Calculated properties

Li2 O6 Te1 Zr1 (R3) was studied in HSE06 hybrid DFT, where its calculated least direct gap equals 5.21 eV and its calculated band gap with spin-orbit coupling equals 4.87 eV. Experiment gives Li2 O6 Te1 Zr1 (R3) a band gap of 4.06 eV.
Within r2SCAN meta-GGA, Ag2 Hg1 Pb1 S2 Te2 (Aem2) is found to have a formation energy of -0.14 eV/atom.
Sr4MgTi3O12 (Im-3m) was studied in r2SCAN meta-GGA, where its mean field temperature equals 188 K, its Curie Weiss temperature equals 182 K and its magnon bandwidth equals 994 meV.
A (001) surface slab of In2 Zr1 (~14 Å thick, outermost In replaced by Al) was studied in GGA-PBEsol, where its density of states within about 0.2 eV of the Fermi level equals 0.410 states/eV per atom.
Within r²SCAN+rVV10, Ce1 Sb3 Se8 Tl3 (R-3m) is found to have an energy above hull of 37 meV/atom, a cohesive energy of 3.42 eV/atom, a density of 6.48 g/cm³ and a formation energy with spin-orbit coupling of -0.627 eV/atom.
Within r2SCAN meta-GGA, Ir3Te4Se2 (C2/m) is found to have an interband ε2 (0.5 eV) of 2.2, an interband ε2 (0.75 eV) of 13, an interband ε2 (1 eV) of 17, an interband ε2 (1.25 eV) of 15, an interband ε2 (1.5 eV) of 14 and an interband ε2 (2 eV) of 17.
Within r²SCAN+rVV10, Cl6 Cs2 Hg1 Sb1 (Fm-3m) (wavelength: 633, thickness: 10) is found to have a least plasma energy over polarisations of 2.55 eV, a ratio of the second-greatest to the greatest of the three principal plasma energies of 1, a width of the clear window above the lowest plasmon of 0.18 eV, a reflectance at 633 nm of 9 %, a plasmonic quality −ε1/ε2 at 633 nm of 0.00 and a lightness L* of 47.
Within r2SCAN meta-GGA, F1 K1 Nb2 O6 Sr1 (Immm) is found to have a volume of 15.1 Å³/atom. Measurements on F1 K1 Nb2 O6 Sr1 (Immm) find a volume of 15.00 Å³/atom (298 K, diffraction).
Within r2SCAN meta-GGA, O6 Pt1 Sn1 Sr2 (P21/c) is found to have an elastic constant (C44) of 75.2 GPa, an elastic constant (C55) of 68.8 GPa, an elastic constant (C66) of 79.3 GPa, an elastic constant (C15) of -6.3 GPa, an elastic constant (C25) of -6.4 GPa and an elastic constant (C35) of 12.0 GPa.
A neutral missing tin atom (v(Sn)) in Mg1 O2 Sn1 (Aem2) (supercell of 32 atoms) was studied in rVV10, where its mean outward shift of the defect site's first shell of neighbours equals 0.254 Å and its largest shift of a host atom equals 0.680 Å.
FeB-type TiSi (Pnma) was studied in r2SCAN meta-GGA, where its formation energy equals -0.80 eV/atom. As measured, TiSi (Pnma) has a formation enthalpy of -0.752 eV/atom (direct reaction calorimetry).
Within r²SCAN+U, the (010) surface of BeAl2O4 (Pnma) (remark: may be polar) is found to have a surface energy of 2.80 J/m2.